{"formula": "trigonal GaSnAsO₆", "sg": "#163", "case": "T = 300 K", "xc": "r2SCAN", "wavenumber below which vibrational modes carry 50% of the heat current [cm⁻¹]": 86, "wavenumber below which vibrational modes carry 90% of the heat current [cm⁻¹]": 211}
{"formula": "triclinic Li₂TlMnCl₈", "sg": "#2", "xc": "HSE06", "max. abs. magnetic moment per Mn atom (within atomic spheres) [μ_B]": 3.77}
{"formula": "rhombohedral Cs₃Rb₂LiSb₂", "sg": "#166", "xc": "PBEsol", "remark": "doubtful", "static k value": 15.9}
{"formula": "rhombohedral Sr₂BiIn₃O₈", "sg": "#160", "xc": "r2SCAN", "rms displacement of Sr along c at 298 K [Å]": 0.085, "rms thermal displacement of Sr atoms normal to the c axis at 298 K [Å]": 0.091, "rms displacement of Bi along c at 298 K [Å]": 0.085, "rms thermal displacement of Bi atoms normal to the c axis at 298 K [Å]": 0.086, "rms displacement of In along c at 298 K [Å]": 0.088, "rms thermal displacement of In atoms normal to the c axis at 298 K [Å]": 0.077}
{"formula": "α′-NaV₂O₅", "xc": "r²SCAN+U shifted to the HSE06 gap", "refractive index extrapolated to infinite wavelength": 2.47, "electronic part of the relative permittivity (εel)": 6.12, "optical birefringence (λ → ∞)": 0.996, "optical birefringence at 589 nm": 2.258, "direct absorption onset at α = 1 μm⁻¹ [eV]": 1.55, "observed": "electronic permittivity 3.9 (single crystal, along c, 300 K, oscillator fit to infrared reflectivity)"}
{"formula": "triclinic YPS₄", "sg": "#2", "xc": "r²SCAN+rVV10 and r²SCAN", "average LO phonon energy [meV]": 33}
{"formula": "hexagonal ScRhSn", "sg": "#189", "xc": "r2SCAN", "Drude plasma frequency [eV]": 3.30, "√⟨v_F²⟩ [×10⁵ m/s]": 3.89, "electrical resistivity times electron MFP [×10⁻¹⁶ Ω m²]": 18.5, "minimum plasma energy ħω_p [eV]": 2.88, "highest plasma frequency ωp in any direction [eV]": 4.02, "product of resistivity and electron mean free path along the most favourable axis [×10⁻¹⁶ Ω m²]": 12.3}
{"formula": "B₂O₃-I", "xc": "PBEsol", "electron effective mass [m₀]": 1.62}
{"formula": "GaAl2P3", "sg": "Cc", "case": "P vacancy, site 4a at 0.37 0.42 0.13", "xc": "r²SCAN with HSE06 band edges", "remark": "further charges may be stable", "zero-phonon transition energy for hole capture by the q = 0 defect [eV]": 1.43, "structural relaxation energy after a defect of charge 0 captures a hole [eV]": 0.52, "average phonon energy ⟨ħω⟩ for hole trapping at a defect of charge 0 [meV]": 22, "lower bound on the electron–phonon coupling strength (Huang–Rhys S) for hole capture at defect charge 0": 23.0, "classical barrier ΔEb for non-radiative hole capture in the 0 charge state [eV]": 0.41, "vertical emission energy for radiative hole capture by the 0 state [eV]": 0.92}
{"formula": "hexagonal LaCuSi", "sg": "#194", "case": "n-type carriers", "xc": "r²SCAN + spin-orbit coupling", "remark": "The undoped crystal's own electrons and holes change the coefficient by 10 μV/K or more up to 10²¹ per cm³ at 300 K, up to 10²¹ at 600 K and up to 10²¹ at 900 K, and the second set's often at heavier doping and lower temperature too. Those values hang on the overlap, and on giving electrons and holes the same relaxation time. r2SCAN can close a real gap. HSE06 gives these bands no gap", "600 K Seebeck coefficient when doped to 1e+20 carriers per cubic centimeter [μV K⁻¹]": -17, "600 K Seebeck coefficient when doped to 1e+21 carriers per cubic centimeter [μV K⁻¹]": -21}
{"formula": "trigonal CaLaCu₂Si₂", "sg": "#164", "xc": "r2SCAN", "elastic stiffness C11 [GPa]": 155, "elastic stiffness C12 [GPa]": 57.0, "elastic stiffness C13 [GPa]": 44.3, "elastic stiffness C33 [GPa]": 95.9, "elastic stiffness C44 [GPa]": 47.7, "elastic stiffness C14 [GPa]": -5.8}
{"formula": "rhombohedral K₆Na₂MnW₆O₂₄·12H₂O", "sg": "#166", "xc": "HSE06", "calculated energy band gap [eV]": 4.02}
{"formula": "CaRh3Sn2", "sg": "P6/mmm", "xc": "r2SCAN", "Rh 4d PDOS per atom integrated over occupied states": 8.6, "occupied Rh 4d band center relative to the Fermi level [eV]": -2.12, "Sn 5s PDOS per atom integrated over occupied states": 1.4, "occupied Sn 5s band center relative to the Fermi level [eV]": -8.10, "Sn 5p PDOS per atom integrated over occupied states": 2.7, "occupied Sn 5p band center relative to the Fermi level [eV]": -3.47}
{"formula": "monoclinic BaNiFeF₇", "sg": "#9", "xc": "r²SCAN+U and HSE06", "maximum longitudinal piezoelectric stress coefficient [C/m2]": 0.18, "largest longitudinal piezoelectric charge coefficient [pC/N]": 2.3, "maximum shear piezoelectric charge constant [pC/N]": 4.0, "abs(dh) [pC/N]": 2.0, "maximum longitudinal piezoelectric voltage coefficient [mV m/N]": 26.3, "max. thickness-mode k² [%]": 0.4}
{"formula": "orthorhombic Na₂PuCl₅", "sg": "#63", "xc": "r²SCAN+rVV10 shifted to the HSE06 gap", "refractive index along the a axis at 589 nm": 1.57, "refractive index n along [010] at λ = 589 nm": 1.59, "index of refraction for c-polarized light (589 nm)": 1.61}
{"formula": "tetragonal RuIr₃", "sg": "#139", "xc": "r2SCAN", "minimum Ir–Ir interatomic distance [Å]": 2.71, "distance between the nearest ruthenium and iridium atoms [Å]": 2.71}
{"formula": "trigonal CuMn₂O₆", "sg": "#162", "xc": "r²SCAN+U+rVV10", "net spin moment [μB/atom]": 0.00}
{"formula": "Cu2ZnSiS4", "sg": "Pmn21", "case": "Zr substituting for Zn, 1 in 4", "xc": "HSE06", "cell length a [Å]": 7.488, "unit-cell edge length b [Å]": 6.488, "lattice constant c [Å]": 6.135, "average distance from the impurity site to the 4 nearest atoms [Å]": 2.503, "per-atom volume change ΔV/V0 [%]": 1.660}
{"formula": "Ba3ScHf2O9", "sg": "P-3m1", "xc": "HSE06", "max. abs. magnetic moment per O atom (within atomic spheres) [μ_B]": 0.15}
{"formula": "ScZr4Co2Ni3Sn5", "sg": "C2", "xc": "r2SCAN", "E_form [eV per atom]": -0.60}
{"formula": "monoclinic BaErAgS₃", "sg": "#12", "xc": "r2SCAN", "modulus of rigidity (G) [GPa]": 30.8, "Young's modulus [GPa]": 79.4, "Poisson ratio": 0.29, "density ρ [g/cc]": 5.76, "bulk modulus B [GPa]": 62.5, "universal elastic anisotropy index": 0.17}
{"formula": "tetragonal BiCuOSe", "sg": "#129", "case": "holes", "xc": "r²SCAN + spin-orbit coupling", "remark": "The undoped crystal's own electrons and holes change the coefficient by 10 μV/K or more up to 10¹⁸ per cm³ at 300 K, up to 10²⁰ at 600 K and up to 10²⁰ at 900 K, and the second set's often at heavier doping and lower temperature too. Those values, of which some even have their sign reversed, hang on the gap, and on giving electrons and holes the same relaxation time. r2SCAN usually makes a gap too narrow. HSE06 gives these bands a gap of 0.72 eV", "600 K Seebeck coefficient when doped to 1e+18 carriers per cubic centimeter [μV K⁻¹]": -104, "600 K Seebeck coefficient when doped to 1e+19 carriers per cubic centimeter [μV K⁻¹]": 27, "600 K Seebeck coefficient when doped to 1e+20 carriers per cubic centimeter [μV K⁻¹]": 328, "600 K Seebeck coefficient when doped to 1e+21 carriers per cubic centimeter [μV K⁻¹]": 165}
{"formula": "monoclinic Cu₃Zn₂O₅", "sg": "#5", "xc": "r2SCAN", "calculated energy band gap [eV]": 0.91}
{"formula": "monoclinic MgAtBr", "sg": "#12", "xc": "r2SCAN", "non-SOC r2SCAN band gap [eV]": 3.31}
{"formula": "trigonal SrPuRuO₆", "sg": "#163", "xc": "r²SCAN shifted to the HSE06 gap", "refractive index extrapolated to infinite wavelength": 2.29, "electronic part of the relative permittivity (εel)": 5.25, "refractive index at 589 nm": 2.51, "optical birefringence (λ → ∞)": 0.380, "optical birefringence at 589 nm": 0.570, "direct absorption onset at α = 1 μm⁻¹ [eV]": 2.56}
{"formula": "trigonal Mg₂ZnP₂", "sg": "#156", "case": "point defect V_Mg, Wyckoff position 1b at (1/3, 2/3, 0.36), growth conditions that minimize the defect formation energy", "xc": "r²SCAN with HSE06 band edges", "remark": "further charges may be stable", "formation energy with the Fermi level at midgap [eV]": 0.56}
{"formula": "alpha-Ta₂C", "sg": "#164", "xc": "r2SCAN", "temperature coefficient of resistance (TCR) at 300 K [% per K]": 0.41, "77 K resistivity [μΩ-cm]": 1.8, "300 K resistivity of a 8 nm line along the most conductive of the three axes [μΩ-cm]": 39, "300 K current-weighted mean free path of conduction electrons [nm]": 18, "Drude scattering time τ at 300 K [fs]": 24, "electronic thermal conductivity from the Wiedemann–Franz law at 300 K [W/(m K)]": 52}
{"formula": "monoclinic Ca₂VO₃", "sg": "#12", "xc": "MACE-MPA-0 (machine-learned potential)", "bulk modulus B0 [GPa]": 124}
{"formula": "monoclinic Ca₂MgN₂", "sg": "#12", "case": "ε_biax = -0.5% in the (001) plane", "xc": "PBEsol", "remark": "without LO-TO splitting", "highest Γ-point phonon frequency [cm⁻¹]": 558}
{"formula": "tetragonal Ti₈AlC₄", "sg": "#87", "xc": "r2SCAN", "real part of the dielectric function at 633 nm": 4.7, "ε″(633 nm)": 17}
{"formula": "Te-As-Sb glass (28 at.% As and 27 at.% Sb, balance Te)", "xc": "r²SCAN+rVV10", "remark": "a learned potential made the glass", "density ρ [g/cc]": 5.732, "Young's modulus [GPa]": 25.033, "mean coordination number": 2.683, "mean bond length ⟨d⟩ [Å]": 2.763, "formation energy per atom [eV per atom]": 0.053}
{"formula": "monoclinic Ca₂La₂O₅", "sg": "#12", "xc": "r2SCAN", "calculated direct gap Eg^dir [eV]": 3.80}